DFT (PBEsol) run on Ru2Ni3Al5 (#65) finished: V/N = 12.4 Å³/atom
HSE06 hybrid DFT run on Cr2Mn3Al (#123), at 20 GPa finished: V/N = 10.3 Å³/atom
r²SCAN+rVV10 run on BaS3 (P-421m) finished: V/N = 24.6 Å³/atom [measured: BaS3 (P21212): volume 24.16 Å³/atom (diffraction)]
r2SCAN meta-GGA run on LiLaPaN3 (Cmcm) finished: V/N = 14.4 Å³/atom
HSE06 hybrid DFT run on La3YIn4O12 (#6) finished: V/N = 13.7 Å³/atom
HSE06 hybrid DFT run on La2SeS3 (#7) finished: V/N = 23.7 Å³/atom
SCAN run on CsCuS6 (#2) finished: V/N = 25.7 Å³/atom [measured: volume 25.24 Å³/atom (diffraction)]
r²SCAN+U run on NaLiUI6 (#163) finished: V/N = 40.0 Å³/atom